## Ca3Pu2MoN6 in C2/m
r2SCAN results
magnetization M: 0.00 μB/atom

## tetragonal LiGeBO4 in I-4, vacancy on the O sublattice
r2SCAN with HSE06 band edges results
remark: further charges may be stable
emission linewidth at room temperature for electron capture by the +1 charge state: 0.81 eV

## Co-åkermanite (Ca2CoSi2O7)
r2SCAN+U results
largest on-site spin moment (sphere-integrated): 2.50 μ_B
mean spin splitting ⟨ΔEs⟩ of the filled bands (topmost 1 eV): 0.000 eV
splitting between spin-up and spin-down bands averaged over the bottom 1 eV of empty states: 0.00 eV
min E(other magnetic orders) − min E(altermagnetic orders): 0.0 meV per magnetic atom
measured: ordered moment = 3.1 μB (for Co, give or take 0.2, at 2 K, by neutron diffraction, on a single crystal)

## monoclinic Pb2AuNpO8 in C2/m
r2SCAN results
calculated SOC-corrected band gap: 0.00 eV

## RhSn2 in I4/mcm
r2SCAN+rVV10 results
a-axis length: 6.411 Å
unit cell dimension c: 5.682 Å
measured: a = 6.4, c = 5.64 Å (C16, above 500 C form)

## cubic V6RhGe in Pm-3
r2SCAN results
mean net atomic charge of V from Bader analysis: 0.57 e
mean net atomic charge of Rh from Bader analysis: -2.02 e
mean net atomic charge of Ge from Bader analysis: -1.40 e

## orthorhombic La3N2I3 in Cmcm
r2SCAN+rVV10 results
N-site Vzz: -0.83 ×10²¹ V/m²
EFG asymmetry (N): 0.56
N quadrupolar coupling constant CQ (absolute value): 0.410 MHz
position of the highest-frequency peak in the nitrogen NQR spectrum: 0.365 MHz

## rhombohedral potassium lanthanum sulfide in R-3m
r2SCAN+rVV10 results
average self-force constant of K: 36 N/m
average self-force constant of La: 129 N/m
average self-force constant of S: 79 N/m

## GaP (110) [F-43m]/CuAlS2 (110) [I-42d]
r2SCAN+rVV10 results
work of separation: 1.69 J/m^2
minimum distance across the interface d_min: 2.21 Å
interface dipole (ID): -0.115 eV

## Tb5Ge3C in P63/mcm
r2SCAN results
real relative permittivity (n² − k²) at 633 nm: 7.1
absorptive part ε2 of the complex permittivity for 633 nm light: 13

## orthorhombic Fr3O4At in Imm2
r2SCAN+rVV10 results
formation energy per atom: -1.16 eV/atom

## TiV3O8 in Cc
r2SCAN+U results
elastic constant C11: 247 GPa
elastic constant C12: 110 GPa
elastic constant C13: 152 GPa
elastic constant C22: 248 GPa
elastic constant C23: 122 GPa
elastic constant C33: 266 GPa

## tetragonal CaZnMo2O8 in I-4
DD-RSH-CAM results
calculated E_gap: 5.12 eV

## orthorhombic TiTeSe4 in Imma
r2SCAN+rVV10 results
formation energy per atom: -0.63 eV/atom

## trigonal Th2N2Se in P-3m1, -1% [1-100] uniaxial strain
PBEsol results
ΔE vs. the undeformed cell: 0.924 meV per atom
uniaxial stress (+ tensile, − compressive): -1.454 GPa

## tetragonal Ba2SeTe in P4/mmm, (110) facet, thickness t = 10.1 Å
r2SCAN results
surface ionization potential (IP): 4.48 eV

## trigonal Mg4Sb2O9 in P-3c1, substitutional Si impurity at the Sb site
r2SCAN with HSE06 band edges results
remark: further charges may be stable
N_unpaired (q = +1): 2
N_unpaired (q = 0): 1
N_unpaired (q = -1): 0.00

## rhombohedral Na3Np3GeS8 in R-3m
HSE06 results
calculated E_gap: 0.77 eV

## cubic Rb4CaCd3Br12 in Im-3m
HSE06 results
calculated E_gap: 2.96 eV

## ZrCrIn5 in P4/mmm
r2SCAN results
mean Bader atomic volume of zirconium: 17.9 Å³
mean Bader atomic volume of chromium: 14.5 Å³
mean Bader atomic volume of indium: 24.9 Å³

## POBr3 in Pnma
r2SCAN+rVV10 results
E above hull: 3 meV per atom
cohesive energy: 3.02 eV/atom
D_calc: 3.49 g/cm^3
measured: POBr3 (phase not stated): density = 3.428 g/cm³ (90 K)

## orthorhombic BaCuScTe3 in Cmcm
r2SCAN+rVV10 results
incompressibility: 45 GPa

## trigonal SnGeSi4 in P3m1
LDA results
calculated E_gap: 0.15 eV

## orthorhombic rubidium tetrachlorogallate in Pnma, mobile holes (h⁺)
HSE06 with spin–orbit coupling results
remark: The holes are so heavy that they may hop rather than move in bands, which the calculation assumes
Seebeck coefficient at room temperature and a carrier concentration of 1e+18 cm⁻³: 729 μV/K
Seebeck coefficient at room temperature and a carrier concentration of 1e+19 cm⁻³: 530 μV/K
Seebeck coefficient at room temperature and a carrier concentration of 1e+20 cm⁻³: 333 μV/K
Seebeck coefficient at room temperature and a carrier concentration of 1e+21 cm⁻³: 142 μV/K

## glassy La0.6Ta0.4O1.9
r2SCAN+rVV10 results
remark: a learned potential made the glass
material density: 6.99 g/cm^3

## KBr (100) [Fm-3m]/Te (10-10) [P3121] heterostructure
r2SCAN+rVV10 with HSE06 band edges results
hole barrier from KBr into Te: -2.20 eV
electron barrier from Te into KBr: 2.90 eV

## tetragonal SrCa3Mg4 in P4/mmm
r2SCAN results
modulus of elasticity in shear: 14.8 GPa
Young's modulus: 37.0 GPa
Poisson's ratio ν: 0.25
D_calc: 1.94 g/cm^3
bulk modulus B: 24.8 GPa
universal elastic anisotropy (AU): 2.8

## orthorhombic MgScAlS4 in Imma
r2SCAN results
energy offset between the first and second valence bands: 0.00 eV

## orthorhombic Mn3Co3Ga2 in Pmmm
r2SCAN+DMFT at 600 K with a fixed double counting results
proportion of states on the magnetic ions at the poorer edge of the DMFT band gap, defined as 0 if the gap is absent or set by a broad band: 0.00 %
site-averaged persistent magnetic moment μ_Mn in DMFT: 3.11 μ_B

## orthorhombic Nd2PtO4 in Cmce
HSE06 results
remark: 4f levels left out
calculated E_gap: 2.11 eV

## MnTaTe4 in P-3m1
r2SCAN+rVV10 results
optical absorption per unit volume of a small spherical particle in water between 400 and 700 nm: 19 μm²/μm³
optical absorption per unit volume of a small spherical particle in water between 700 and 1350 nm: 8.0 μm²/μm³

## orthorhombic HfIrCu in Cmcm, under biaxial strain of +1.6% in the (010) plane, other dimensions fixed
PET-OMat-S (machine-learned potential) results
lowest optical phonon frequency at Γ (imaginary shown as negative): 77.90 cm-1